With revPBE+D3, we obtain for FeTe2O5Br (P21/c, no. 14) (remark: D3 may have made this false) a spin moment of Fe of 3.67 μB. Experimentally, it has an ordered moment of 4.02 μB (single crystal, for Fe, amplitude of incommensurate modulated moment, combined 1.8 K and 5 K data, neutron diffraction). With DFT (PBEsol), we obtain for KFeO2 (Pbca) a spin moment of Fe of 3.09 μB. When KFeO2 (Pbca) is measured, the ordered moment is 3.91 μB (for Fe, neutron powder diffraction).